Simulation summary

Compound; Space group; Method; Remark; Result; experiment
CdBa2S3; Pnma; r²SCAN+rVV10; -; computed min. direct gap 2.56 eV; -
NaCaNpBr6; P-31c; HSE; -; computed min. direct gap 3.76 eV; -
SnRb2Br2Cl2; I4/mmm; HSE; -; "computed min. direct gap 1.91 eV; computed energy gap including spin-orbit interaction 1.72 eV; computed spin-orbit-corrected direct band-gap energy 1.72 eV"; -
TiLi2Rb2S4; P4_2/mcm; HSE; -; "computed min. direct gap 3.37 eV; computed energy gap including spin-orbit interaction 3.32 eV"; -
Cu2SrF8; C2/m; HSE; -; "computed min. direct gap 3.67 eV; computed energy gap including spin-orbit interaction 3.46 eV"; -
Mn3Cr(PO4)4; Pm; HSE; -; computed min. direct gap 2.81 eV; -
C7H8O3; P-1; HSE; -; "computed min. direct gap 4.18 eV; computed energy gap including spin-orbit interaction 4.16 eV"; -
ScSeS; C2/m; HSE; -; "computed min. direct gap 1.79 eV; computed energy gap including spin-orbit interaction 0.89 eV"; -
wolframite-type NbScO4; -; HSE; -; "computed min. direct gap 5.22 eV; calculated density 4.83 g/cc; decomposition energy (negative if stable) -51 meV/atom"; band gap 4.8 eV (monoclinic wolframite-type, powder, UV-vis diffuse reflectance)
FrLuSe2; R-3m; r²SCAN+rVV10; -; "computed min. direct gap 2.37 eV; computed energy gap including spin-orbit interaction 1.90 eV; computed spin-orbit-corrected direct band-gap energy 2.22 eV"; -
Cs2SiBrCl5; I4mm; r²SCAN+rVV10; -; computed min. direct gap 3.16 eV; -
ordered Hg0.4Zn0.6Se; C2; HSE; -; computed min. direct gap 1.26 eV; -
Pb3Se2Cl2; C2/m; HSE; -; "computed min. direct gap 1.80 eV; computed energy gap including spin-orbit interaction 1.30 eV; computed spin-orbit-corrected direct band-gap energy 1.30 eV"; -
Al11AgO17; Cmcm; HSE; -; "computed min. direct gap 5.06 eV; computed energy gap including spin-orbit interaction 4.93 eV"; -
ordered CsRbTe1.5S1.5; P1; r²SCAN+rVV10; -; computed min. direct gap 1.25 eV; -
K2Nd2US6; C2/m; HSE; 4f levels left out; computed min. direct gap 2.67 eV; -
ZnGaIO6; P321; HSE; -; "computed min. direct gap 3.04 eV; computed energy gap including spin-orbit interaction 3.04 eV"; -
alpha-P3N5; C2/c; r²SCAN; -; computed min. direct gap 4.41 eV; -
C10H12O4N2; P-1; HSE; -; "computed min. direct gap 5.22 eV; computed energy gap including spin-orbit interaction 5.21 eV"; -
Cd2RbCs2Br7; I4/mmm; HSE; -; "computed min. direct gap 3.15 eV; computed energy gap including spin-orbit interaction 2.63 eV"; -
BaSeS2; P-42_1m; HSE; -; "computed min. direct gap 2.25 eV; computed energy gap including spin-orbit interaction 2.24 eV"; -
Bi2SrO4; C2/m; GW (G0W0 from r²SCAN); -; "computed min. direct gap 4.32 eV; QP weight at the VBM 0.75; QP weight at the CBM 0.82; computed energy gap including spin-orbit interaction 4.04 eV; computed spin-orbit-corrected direct band-gap energy 4.14 eV"; -
PdPb2CsBr8; P-1; HSE; -; computed min. direct gap 1.49 eV; -
Sr5Li2Cl12; C2/m; r²SCAN+rVV10; -; computed min. direct gap 5.45 eV; -
PaThN3; Pnma; HSE; -; "computed min. direct gap 3.20 eV; computed energy gap including spin-orbit interaction 2.97 eV; computed spin-orbit-corrected direct band-gap energy 2.97 eV"; -
Li4CrGeO6; C2; HSE; -; computed min. direct gap 2.46 eV; -
PuSr2CsO5; Immm; HSE; -; computed min. direct gap 2.97 eV; -
GaCdAgTe3; Cm; HSE; -; "computed min. direct gap 0.70 eV; computed energy gap including spin-orbit interaction 0.56 eV; calculated density 5.74 g/cc; decomposition energy (negative if stable) 22 meV/atom"; -
C4H4Cl4O3; P21/c; HSE; -; "computed min. direct gap 6.39 eV; computed energy gap including spin-orbit interaction 6.39 eV"; -
2H-CuScO2; P63/mmc; r²SCAN+U; -; computed min. direct gap 3.13 eV; CuScO2 (3-layer polytype, R-3m): optical gap 3.88 eV (powder, UV-vis absorption spectra)
C9H7N3OS; P-1; HSE; -; "computed min. direct gap 3.10 eV; computed energy gap including spin-orbit interaction 3.05 eV"; -
GaFe2YSr2O7; Cc; HSE; -; computed min. direct gap 2.36 eV; -